Simulation summary

Experimentally, MoAs2 (C2) at ambient pressure has a volume of 16.77 Å³/atom (diffraction). DFT (r2SCAN) gives MoAs₂ (Cmc2₁, #36) (at 6 GPa) a V/N of 16.5 Å³ per atom.
HSE06 + SOC gives n-type conduction in CuGeON (Pmc2₁, #26) a S at carrier concentration 1e+18 cm⁻³ and T = 300 K of -407 uV/K, a S at carrier concentration 1e+19 cm⁻³ and T = 300 K of -216 uV/K, a S at carrier concentration 1e+20 cm⁻³ and T = 300 K of -70 uV/K and a S at carrier concentration 1e+21 cm⁻³ and T = 300 K of -38 uV/K.
r²SCAN+rVV10 gives Pm-3n W(100) on Fm-3m PbSe(100) a shortest interfacial contact distance of 2.51 angstrom.
r²SCAN+rVV10 gives RaAg₂SnS₄ (I222, #23) a S 3p-band center vs. VBM (occupied states) of -3.38 eV.
DFT (r2SCAN) gives Cm2Ta2O7Cl2 (C2/m) a conduction-band density-of-states effective mass of 5.1 m₀, a Nc at room temperature of 2.9e+20 cm^-3, a splitting between the lowest CB and the next like-spin CB of 0.31 eV, an effective mass of a hole (m*h) of 14 m₀, a hole density-of-states effective mass of 14 m₀ and a NV (300 K) of 1.3e+21 cm^-3.
DFT (r2SCAN) gives Na₃La₉O₃(BO₃)₈ (P6̄2m, #189) a K/μ of 2.17, a compressional wave velocity of 6.11 km/s, a vt of 3.26 km/s, an average speed of sound of 3.65 km/s, a Debye temperature of 465 K and a κph,min of 1.3 W/(m K).
Measurements on TbMnO3 (Pnma) find a smallest direct gap of 1.7 eV (single crystal, 295 K, ellipsometry). optB88-vdW predicts that TbMnO₃ (Pnma, #62) (remark: 4f levels left out) has a calculated VBM–CBM gap of 0.56 eV.
DFT (r2SCAN) gives La2NbVO6 (P21/c) a bulk modulus B of 165 GPa.
DFT (r2SCAN) gives CsBC₂F₈ (P2₁/m, #11) an abs(CQ) for B of 1.18 MHz and a B NQR frequency ν_NQR (highest line) of 0.655 MHz.
DFT (r2SCAN) predicts that Mg₄Pd₅Cu (P4/mmm, #123) has a mean atoms-in-molecules (AIM) charge on Mg of 1.59 e, a mean atoms-in-molecules (AIM) charge on Pd of -1.29 e and a mean atoms-in-molecules (AIM) charge on Cu of 0.11 e.
vdW-DF2 gives the (111) surface of Mg₂Rh₆C (Fm3̄m, #225) (d_slab = 18.1 Å) an electron work function of 5.01 eV.
DFT (r2SCAN) predicts that Y₂Ni₄InGe₃ (P4̄m2, #115) has a C11 of 200 GPa, a C12 of 67.0 GPa, a C13 of 107 GPa, a C33 of 179 GPa, a C44 of 50.6 GPa and a C66 of 46.4 GPa.
HSE06+D3 gives Bi₂PoSe₂ (R3̄m, #166) a V/N of 29.6 Å³ per atom.
PBEsol + SOC predicts that Zr₂Ir (I4/mcm, #140) has a superconducting Tc for a Coulomb pseudopotential of 0.10 of 16 K and a superconducting Tc for a Coulomb pseudopotential of 0.16 of 13 K.
In experiments on CuSeO3 (P21/c), the volume is 13.36 Å³/atom (diffraction). r²SCAN+U predicts that CuSeO₃ (P2₁/c, #14) has a V/N of 13.5 Å³ per atom.
DFT (r2SCAN) predicts that YCu₂ScO₄ (P3̄m1, #164) has a K/μ of 3.42, a compressional wave velocity of 6.27 km/s, a vt of 2.88 km/s, an average speed of sound of 3.24 km/s, a Debye temperature of 400 K and a κph,min of 1.1 W/(m K).
DD-RSH-CAM gives fluorine on the tellurium site in zincblende MgTe (remark: further charges may be stable) a transition level ε(1+/1−) measured from the VBM of 2.86 eV and a transition level ε(1+/1−) measured down from the CBM of 1.18 eV.
r²SCAN+U predicts that LaAg₂CuF₈ (P1̄, #2) has a spin polarization at the Fermi level of 100 %.
DFT-PBEsol predicts that FeCo3Pt (P21/m) (at 8 GPa) has an electronic DOS in a window of about ±0.2 eV centered on the Fermi energy of 0.967 states/eV per atom, a spin polarisation of the electronic states near the Fermi level of -49.23 % and a highest spin magnetic moment among all atomic sites of 2.574 Bohr magnetons.
DFT (r2SCAN) predicts that CaNiAs (P6̄m2, #187) has a V/N of 19.3 Å³ per atom.
r²SCAN+U gives CaCrF₆ (R3̄, #148) a Curie temperature (Tc) of 2.5 K, a TMF of 3.2 K, a Weiss temperature of 3.2 K, a spin wave (SW) bandwidth WSW of 1.1 meV, a spin-wave stiffness of 4.0 meV Å² and an exchange stiffness constant Aex of 0.03 pJ/m.
DFT (r2SCAN) predicts that TiZn₁₅ (P6̄m2, #187) has an enthalpy of formation of -0.03 eV atom⁻¹.
DFT (r2SCAN) gives TaWB₃ (Cmcm, #63) a C44 of 233 GPa, a C55 of 260 GPa and a C66 of 245 GPa.
r²SCAN+rVV10 predicts that melt-quenched amorphous Se-Ge-Te (30 at.% Ge and 22 at.% Te, balance Se) (remark: a learned potential made the glass) has a constant-volume specific heat (harmonic approximation, 500 K) of 0.279 J/g·K and a constant-volume specific heat (harmonic approximation, 600 K) of 0.280 J/g·K.